DFT results

ZnMg2O3 in Cmc21, substitutional N on the O site (NO), crystallographic site 4a located at 0, 0.33, 0.89
functional: r²SCAN with HSE06 band edges
zero-phonon line for hole capture in charge state -1: 2.58 eV
Franck–Condon relaxation energy on hole trapping by the -1 charge state: 0.76 eV
⟨ħω⟩ (h⁺ capture, initial q = -1): 61 meV
lower limit on the Huang–Rhys factor for hole capture by a center of charge -1: 12.5
classical hole capture barrier from the configuration coordinate diagram (initial charge -1): 1.09 eV
peak photon energy emitted if hole capture by the -1 charge state is radiative: 1.82 eV

2H-NbSe2 in P63/mmc
functional: r²SCAN+rVV10
dip position in the reflection spectrum: 620 nm
reflectance R(λ_dip): 31 %

cubic GaN (110) grown on cubic BeTe (110)
functional: r²SCAN+rVV10
ideal work of separation: 1.04 J m-2
shortest interfacial contact distance: 1.59 Å
interface dipole Δ: -1.21 eV

Bi2Mn2Ca in P21/m
functional: DFT (PBEsol)
remark: not the ground state
lowest optical-branch frequency at the BZ center (negative for an imaginary mode): 43.17 cm^-1

Te (tellurium) in R-3, (10-11) surface plane, terminated by Te over Te, Te, Te and Te, from the bulk band edges
functional: HSE06 hybrid DFT
surface ionization potential (IP): 5.04 eV
observed: Te (P3121): surface ionisation energy = 4.9 eV (photoemission threshold)

VAuGa in P4/nmm, (100) surface, ending in half a plane of VAuGa over VAuGa
functional: r2SCAN meta-GGA
WF: 4.05 eV

NaB3O5 (sodium triborate) in Pna21
functional: r2SCAN meta-GGA
atomic volume: 9.7 A^3/atom
observed: NaB3O5 (P21/c): volume = 11.12 Å³/atom (diffraction)

Ni4Co in R-3m
functional: DFT (PBEsol)
lattice parameter a: 2.446 Å
lattice parameter c: 30.02 Å
crystallographic density Dx: 9.406 g/cm3
average nearest-neighbor distance: 2.442 Å
shortest Co–neighbor distance in the first coordination shell: 2.439 Å
distance from Co to its farthest first-shell neighbor: 2.446 Å